{"compound": "FeNiAl2", "space_group": "P4/mmm", "method": "DFT (PBEsol)", "volume [Å³ per atom]": 11.5}
{"compound": "C4H10N2O2", "space_group": "Pnma", "system": "+0.8% biaxial strain in the (100) plane", "method": "r2SCAN+D3(BJ)", "volume [Å³ per atom]": 9.4, "observed": "unstrained C4H10N2O2 (Pnma): volume 10.03 Å³/atom (293 K, diffraction)"}
{"compound": "orthorhombic SiSe2", "method": "vdW-DF3-opt2", "volume [Å³ per atom]": 27.2, "observed": "volume 28.25 Å³/atom (diffraction)"}
{"compound": "Ca3Ta4O12F2", "space_group": "R-3m", "method": "DFT (r2SCAN)", "volume [Å³ per atom]": 13.5}
{"compound": "Nb13W3", "space_group": "Amm2", "method": "DFT (r2SCAN)", "volume [Å³ per atom]": 17.5}
{"compound": "Sr3BiBr3", "space_group": "Pm-3m", "method": "WC", "volume [Å³ per atom]": 37.5}
{"compound": "RhSn2", "space_group": "Cmce", "method": "MACE-MPA-0 (machine-learned potential)", "volume [Å³ per atom]": 20.7, "observed": "RhSn2 (I4/mcm): volume 19.37 Å³/atom (diffraction)"}
{"compound": "antifluorite Mg2Si", "method": "DFT (r2SCAN)", "volume [Å³ per atom]": 21.1, "observed": "volume 21.34 Å³/atom (diffraction)"}
{"compound": "Rb(H2Se)(SeH)", "space_group": "Cmc21", "method": "r2SCAN+rVV10", "volume [Å³ per atom]": 22.1}
{"compound": "YPd2Sn4", "space_group": "Pnma", "method": "DFT (r2SCAN)", "volume [Å³ per atom]": 22.3}
{"compound": "MnPd2Te2", "space_group": "Ibam", "method": "DFT (r2SCAN)", "volume [Å³ per atom]": 20.7}
{"compound": "Ge2TeS", "space_group": "P21/m", "method": "DFT (r2SCAN)", "volume [Å³ per atom]": 25.2}